Simulation summary

formula	symmetry	system	method	remark	harmonic mean of the directional hole effective masses [m0]	measured
NaRbK$_{2}$OI$_{2}$	I4mm	-	LDA	doubtful	1.367	-
ordered PbS$_{0.2}$Te$_{0.8}$	R$\bar{3}$m	-	PBEsol	-	0.109	-
wurtzite InP	P63mc	+0.75% shear strain between [0001] and [1-100]	optB86b-vdW	-	0.141	InP (P63mc): hole mass 0.25 m_e (nanostructure, in the basal plane, magneto-photoluminescence up to 29 T)
lithium copper aluminum selenide LiCuAl$_{2}$Se$_{4}$	I$\bar{4}$	-	MS0	-	0.938	-